{"compound": "Ca₃Ni₄In₄", "space_group": "I4̄3m", "method": "r²SCAN", "ρ [g cm⁻³]": 5.84, "energy relative to the most stable decomposition products [meV/atom]": 15, "cohesive energy per atom [eV atom⁻¹]": 3.49, "DOS at EF [per eV per atom]": 0.47}
{"compound": "KZr₃AsS₄", "space_group": "Pmma", "method": "a learned potential, on a structure that the potential relaxed and DFT didn't", "volume of the MLFF-optimized structure without DFT optimization [Å³/atom]": 24.19, "E_f (MLIP energy and geometry, not DFT-relaxed) [eV atom⁻¹]": -1.649, "energy relative to competing phases from a machine-learning potential, on a geometry optimized with the potential but not with DFT [meV/atom]": 49}
{"compound": "marcasite-type FeSe₂", "system": "(100) in-plane biaxial strain of +2.4%", "method": "GGA-PBEsol", "longest Fe–neighbour distance in the first coordination sphere [angstrom]": 2.368, "(100) out-of-plane strain [%]": -1.470}
{"compound": "SnGeSSe", "space_group": "R3m", "method": "GGA-PBEsol", "lowest optical phonon frequency at Γ (imaginary shown as negative) [cm⁻¹]": 62.18}
{"compound": "cubic BaSnO3", "space_group": "Pm-3m", "method": "r2SCAN+rVV10", "net magnetic moment μ [μB/atom]": 0.00}
{"compound": "TaCdPbSb", "space_group": "P4/nmm", "method": "r²SCAN", "volume per atom [Å³/atom]": 23.9}
{"compound": "Mo", "system": "at 15 GPa", "measured": "Mo (Im-3m) at ambient pressure: volume = 15.57 Å³/atom (diffraction)", "method": "GGA-PBE", "volume per atom [Å³/atom]": 15.0}
{"compound": "Rb₂MgCrF₆", "space_group": "P4/mmm", "method": "HSE", "heat of formation [eV atom⁻¹]": -3.10}
{"compound": "Cd₅Te₄Cl₂", "space_group": "C2", "method": "r2SCAN+rVV10", "remark": "or more", "highest hole effective mass in any crystal direction [m_0]": 50}
{"compound": "In₂GaAsSb₂", "space_group": "I4̄m2", "method": "GGA-PBEsol", "C44 [GPa]": 32.86, "Hill-averaged Poisson ratio": 0.282, "Vickers hardness predicted by an empirical model [GPa]": 3.800, "vL (polycrystal) [km s⁻¹]": 3.841, "transverse sound velocity vt of the polycrystalline aggregate [km s⁻¹]": 2.116, "ΘD (elastic) [K]": 224.9}
{"compound": "Li2TiO3", "space_group": "Immm", "method": "MACE-MPA-0 (machine-learned potential)", "polycrystalline shear modulus in the Voigt-Reuss-Hill approximation [GPa]": 85.37, "Young's modulus (Voigt–Reuss–Hill average) [GPa]": 208.4, "Hill-averaged Poisson ratio": 0.221, "vL (polycrystal) [km s⁻¹]": 8.364, "transverse sound velocity vt of the polycrystalline aggregate [km s⁻¹]": 5.006, "ΘD (elastic) [K]": 795.3}
{"compound": "BaRhPdAs2", "space_group": "I-4m2", "method": "GGA-PBEsol", "heat of formation [eV atom⁻¹]": -0.76}